Task: estimate the r2SCAN+rVV10 result for BiSr$_{2}$I (space group No. 166).
Answer: volume per atom 40.3 Å^3/atom

Task: estimate the r²SCAN result for SnNi$_{2}$Mg$_{2}$ (space group No. 71).
Answer: volume per atom 16.5 Å^3/atom

Task: estimate the r²SCAN result for Cu2AuSbSe4 (space group I-42m).
Answer: volume per atom 24.0 Å^3/atom

Q: What does r²SCAN give for Cu$_{3}$Pd$_{4}$Y (space group No. 123)?
A: The volume per atom is 15.0 Å^3/atom.

Task: estimate the mBEEF result for Mg$_{2}$SeTe (space group No. 156) (at p = 1.5 GPa).
Answer: volume per atom 28.8 Å^3/atom

When Os (P63/mmc) is measured, the volume is 13.99 Å³/atom (diffraction).
Q: What does r²SCAN give for hcp osmium?
A: The volume per atom is 14.0 Å^3/atom.

In experiments on unstrained ScSe (Fm-3m), the volume is 20.09 Å³/atom (diffraction).
Task: estimate the LDA result for B1 scandium monoselenide ((001) plane strained biaxially by +2%).
Answer: volume per atom 19.8 Å^3/atom

Q: What does r2SCAN+rVV10 give for TcHg$_{2}$Cl$_{8}$ (space group No. 12)?
A: The volume per atom is 26.3 Å^3/atom.